DFT results

LuIr3B2 (P6/mmm), conduction-band electrons by r2SCAN+SOC (remark: The undoped crystal's own electrons and holes change the coefficient by 10 μV/K or more up to 10²¹ per cm³ at 300 K, up to 10²¹ at 600 K and up to 10²¹ at 900 K, and the second set's often at heavier doping and lower temperature too. Those values hang on the overlap, and on giving electrons and holes the same relaxation time. r2SCAN can close a real gap) → Seebeck coefficient at 300 K (doping 1e+18 per cm³) -11 μV/K, Seebeck coefficient at 300 K (doping 1e+19 per cm³) -11 μV/K, Seebeck coefficient at 300 K (doping 1e+20 per cm³) -11 μV/K, Seebeck coefficient at 300 K (doping 1e+21 per cm³) -12 μV/K
Ca5AsP7 (Cm) by r2SCAN → mean distance from P to its nearest neighbour 2.164 Å, mean distance from As to its nearest neighbour 2.275 Å
CsLiSnS2 (C2/m) by r2SCAN+rVV10 → electrons per atom (filled shells, Cs 5p) 6.0, band centre from the valence band top (filled shells, Cs 5p) -8.59 eV, electrons per atom (filled shells, Sn 5s) 1.6, band centre from the valence band top (filled shells, Sn 5s) -5.72 eV, electrons per atom (filled shells, Sn 5p) 2.0, electrons per atom (filled shells, S 3p) 5.0
La2IrAl8 (P4/mmm) by r2SCAN → interband ε2 (3 eV) 14, interband ε2 (5 eV) 8.0
CdHgS2 (R-3m) by MACE-MPA-0 (machine-learned potential) → volume 27 Å³/atom
Ba2EuCl7 (P2_1/c) by r2SCAN+rVV10 → elastic constant (C11) 38.0 GPa, elastic constant (C12) 26.8 GPa, elastic constant (C13) 22.6 GPa, elastic constant (C22) 61.5 GPa, elastic constant (C23) 30.8 GPa, elastic constant (C33) 60.5 GPa
La2CoRu2 (Immm) by r2SCAN → shear modulus 10.9 GPa, Young's modulus 31.6 GPa, Poisson ratio 0.44, density 8.50 g/cm³, hydrostatic bulk modulus 94.7 GPa, universal anisotropy index 7.9
Ba2AuIn (P4/mmm) by r2SCAN → states at Fermi level with spin-orbit coupling 0.58 per eV per atom
Sc3Rh5B2 (P4/mbm), (100) facet by r2SCAN → surface energy 2.3 J/m2
Sc3ZrNi2 (Pmc2_1) by r2SCAN → nearest neighbours (Zr–Ni) 2.49 Å, nearest neighbours (Sc–Ni) 2.51 Å
HfAlCN (P3m1) by r2SCAN → volume 12 Å³/atom
Li2SrCdCl6 (C2/c) by r2SCAN+rVV10 → mean Bader charge (Li) 0.90 e, mean Bader charge (Sr) 1.63 e, mean Bader charge (Cd) 1.24 e, mean Bader charge (Cl) -0.78 e
BaCa2Zn3Te2O12 (I4_1/acd) by HSE06 → theoretical least direct gap 3.96 eV
K2ThF7 (C2/c) by r2SCAN → electrons per atom (filled shells, K 3p) 6.0, band centre from the valence band top (filled shells, K 3p) -9.11 eV, electrons per atom (filled shells, Th 6d) 1.1, band centre from the valence band top (filled shells, Th 6d) -2.30 eV, electrons per atom (filled shells, Th 5f) 0.5, band centre from the valence band top (filled shells, Th 5f) -1.36 eV
KIr2F11 (I4/mcm) by r2SCAN → cohesive energy with spin-orbit coupling 3.58 eV/atom
Zr4CN3 (R-3m), at p = 3 GPa by r2SCAN+SOC → volume 12 Å³/atom
ZrGe2CuN (P4/mmm) by HSE06 → lowest optical phonon at the zone centre (negative if imaginary) -359.8 cm⁻¹
BaMnO4 (barium manganate(VI)) (P2_12_12_1) by r2SCAN+U → net moment 0.2 μB/atom
Bi4As2S3 (P-3m1), p-type carriers by HSE06+SOC → Seebeck coefficient at 600 K (doping 1e+18 per cm³) 68 μV/K, Seebeck coefficient at 600 K (doping 1e+19 per cm³) 120 μV/K, Seebeck coefficient at 600 K (doping 1e+20 per cm³) 173 μV/K
Ba2Cd3Ge (R-3m) by SCAN+rVV10 → density of states within about 0.2 eV of the Fermi level 0.628 states/eV per atom
Ca2Zn2P3 (C2/m) by GW (G0W0 from r2SCAN) → theoretical band gap 1.2 eV
MnPt5P (P4/mmm) by r2SCAN → site moments (Mn) 4.20 μB; vs observed: ordered moment 3.051 μB (for Mn, 9 K, powder neutron diffraction)
Fe2Co3Ge (P-3m1) by r2SCAN → percent change of axes for 1 percent of volume (a) 0.33, percent change of axes for 1 percent of volume (c) 0.35
Sr2PtAgN (P4/mmm) by r2SCAN → bulk modulus 68 GPa